* InSb(P2O7)2 [Pna21]: HSE06 calculated band gap Eg 5.42 eV
* LaI2 [Fm-3m, No. 225]: rSCAN V/N 40.1 A^3/atom [lab value: LaI2 (I4/mmm): volume 35.81 Å³/atom (diffraction)]